Q: What does r2SCAN meta-GGA give for CuZr$_5$S$_{10}$ [P1]?
A: The closest Cu–S contact distance is 2.28 Å and the closest Zr–S contact distance is 2.53 Å.

Task: estimate the r2SCAN meta-GGA result for tetragonal AgInGeS4 [I-4, tetragonal].
Answer: highest longitudinal-optic (LO) polar mode frequency 403 cm^-1

Q: What does HSE06 hybrid DFT give for Si on Hf's site next to Si on Hf's site in HfO2 [Pca21]?
A: The pairing energy for E$_F$ = E$_v$ + E$_g$/2 (isolated defects minus complex) is 0.94 eV, the pairing energy for n-type limit, E$_F$ = E$_c$ (isolated defects minus complex) is -0.23 eV and the pairing energy for neutral pair from neutral constituents (isolated defects minus complex) is 0.94 eV.

Q: What does r2SCAN meta-GGA give for NbFeCoAl [F$\bar{4}$3m]?
A: The plasma frequency is 3.62 eV, the Fermi-surface rms average of v$_F$ is 4.79 ×10⁵ m/s and the electrical resistivity times electron MFP is 18.5 ×10⁻¹⁶ Ω m².

Q: What does HSE06 hybrid DFT give for CrS [C2/c]?
A: The volume per atom is 17.4 Å³/atom.
As measured, CrS (P63/mmc) has a volume of 14.81 Å³/atom (diffraction).

Task: estimate the r2SCAN meta-GGA result for CaRuN3 [P2/m].
Answer: elastic stiffness constant C$_{11}$ 259 GPa, elastic stiffness constant C$_{12}$ 41.8 GPa, elastic stiffness constant C$_{13}$ 95.0 GPa, elastic stiffness constant C$_{22}$ 69.1 GPa, elastic stiffness constant C$_{23}$ 41.9 GPa and elastic stiffness constant C$_{33}$ 363 GPa

Task: estimate the r2SCAN meta-GGA result for MgZnGe [P4/nmm].
Answer: closest Zn–Ge contact distance 2.61 Å and closest Mg–Ge contact distance 2.70 Å

Q: What does r2SCAN+U give for Li$_3$WO$_4$ [P$\bar{1}$]?
A: The electron effective mass m* is 3.00 m₀.